First-principles data

Nb4KrF22 in P-1, triclinic by r2SCAN+rVV10 => formation energy -2.99 eV per atom
Sc4SbPTe2 in P2/m, monoclinic by r2SCAN (remark: metallic, and in good metals electrons carry most of the heat) => bulk over shear modulus 1.58, longitudinal sound speed 5.16 km/s, transverse sound speed 3.02 km/s, mean sound speed 3.35 km/s, Debye temperature 347 K, minimum lattice thermal conductivity 0.75 W/(m K)
C7H13N5 in P-1, triclinic by r2SCAN+rVV10 => distance to the next valence band 0.03 eV
Mg(0001)/BeO(10−10) by r2SCAN+rVV10 (remark: this method failed a lab check: a work of adhesion's change between two substrates) => work of separation 0.400 J/m², work of adhesion (at most twice the metal's surface energy) 0.405 J/m², contact angle 113 degrees
PtAg2(001) surface in Cmcm, orthorhombic by r2SCAN+rVV10 => work function 4.83 eV
K2Zn2O3 in C2/m, monoclinic by r2SCAN + SOC => r2SCAN gap with the coupling 1.99 eV
Sc3TaFe8(001) surface in P-4m2, tetragonal by r2SCAN => surface energy 2.21 J/m²
HoNiSn in P-62m, hexagonal, 119Sn nuclear gamma resonance (NGR) spectrum by r2SCAN => isomer shift against CaSnO3 or SnO2 (Sn) 1.65 mm/s, quadrupole splitting (Sn) -0.74 mm/s, field gradient Vzz (Sn) 8.61 ×10²¹ V/m², field gradient's asymmetry (Sn) 0.48
CaScZn4 in F-43m, cubic by r2SCAN => interband ε2 (3 eV) 6.9, interband ε2 (5 eV) 5.7
CN6O in Pnma, at 2 GPa by r2SCAN+D3(BJ) => lattice constant a 5.217 Å, lattice constant b 5.289 Å, lattice constant c 13.37 Å, density 2.017 g/cm³, mean distance to the nearest neighbour 1.179 Å, shortest distance from O to its first shell of neighbours 1.216 Å; vs experiment: CN6O (Pnma): a = 5.431, b = 5.797, c = 13.8 Å (150 K, diffraction, on the paper's own axes)
Ba2MoO5 in P212121, orthorhombic by r2SCAN => largest coupling of a longitudinal thickness vibration 0.0 %, largest longitudinal piezoelectric strain coefficient 0.6 pC/N, largest longitudinal piezoelectric stress coefficient 0.04 C/m², largest transverse coefficient e31,f of a clamped film 0.09 C/m², largest longitudinal piezoelectric voltage coefficient 3.0 mV m/N, largest harvesting figure e31,f²/ε 0.1 GPa
Rb2GdTbTe4 in P-3m1, trigonal by r2SCAN+rVV10 shifted to the HSE06 gap (remark: 4f levels left out) => calculated onset above band gap 0.52 eV, onset of direct absorption at 10 per μm 2.83 eV, direct absorption at 589 nm 0.16 per μm, efficiency of an ideal solar cell 0.5 μm thick by direct absorption 12.7 %
BeO(11-20)/trigonal SiO2(01-11) by r2SCAN+rVV10 with HSE06 band edges => valence offset (film less substrate) -0.440 eV, conduction offset (film less substrate) 1.29 eV
IrGeP in Pmn21, orthorhombic by r2SCAN + SOC (remark: The undoped crystal's own electrons and holes change the coefficient by 10 μV/K or more up to 10¹⁸ per cm³ at 300 K, up to 10¹⁹ at 600 K and up to 10²⁰ at 900 K, and the second set's often at heavier doping and lower temperature too. Those values hang on the gap, and on giving electrons and holes the same relaxation time. r2SCAN usually makes a gap too narrow. HSE06 gives these bands a gap of 0.45 eV) => undoped Seebeck coefficient (a, 300 K) 111 μV/K, undoped Seebeck coefficient (a, 600 K) 56 μV/K, undoped Seebeck coefficient (a, 900 K) 30 μV/K, undoped Seebeck coefficient (b, 300 K) -139 μV/K, undoped Seebeck coefficient (b, 600 K) -126 μV/K, undoped Seebeck coefficient (b, 900 K) -107 μV/K
LaSe2 in P4/nmm, tetragonal by r2SCAN+rVV10 => mean Bader charge (La) 1.83 e, mean Bader charge (Se) -0.91 e
Sr2TiO3F2 in P4/nmm, tetragonal, vacant O site, 4f site at (0.75, 0.25, 0.29), at the chemical potential limit giving the lowest defect formation energy by r2SCAN with HSE06 band edges (remark: further charges may be stable) => formation energy with Fermi level at valence band top (charge +2) -4.93 eV, formation energy with Fermi level at valence band top (charge +1) -2.45 eV, formation energy with Fermi level at valence band top (charge 0) 0.76 eV